Calculated properties

formula, space group, system, method, remark, result, observed
monoclinic HfO₆Te₂, P2₁/c, -, PBE, -, ρ_calc 5.42 g/cm³; E_compound − E_competing phases 13 meV per atom; atomization energy per atom 5.15 eV/atom, -
ZrTaAl2, P4/mmm, -, PBEsol+SOC, doubtful, average electron speed at the Fermi level 4.770 10⁵ m/s, -
monoclinic InNbO₆Pb₂, Cm, -, HSE06, -, net magnetic moment μ 0.0 μB/atom, -
orthorhombic BaGaMg, Pnma, -, PBE, -, ρ_calc 4.24 g/cm³; E_compound − E_competing phases 2 meV per atom; atomization energy per atom 2.29 eV/atom; electronic DOS g(EF) 1.11 per eV per atom, -
hexagonal CdS₂Zn, P6₃mc, -, PBEsol, -, average electron effective mass 0.14 m_0, -
pyrite-type PdSb₂, -, -, PBEsol, -, bulk elastic modulus 103 GPa, -
tetragonal Ba₂HfS₄, I4/mmm, -, r²SCAN+rVV10, -, average electron effective mass 0.28 m_0, -
c-AsB, -, +1.5% (001) biaxial strain, PET-OMat-S+D3(BJ) (machine-learned potential), -, volume per atom 14 Å³/atom, unstrained AsB (F-43m): volume = 13.63 Å³/atom (diffraction)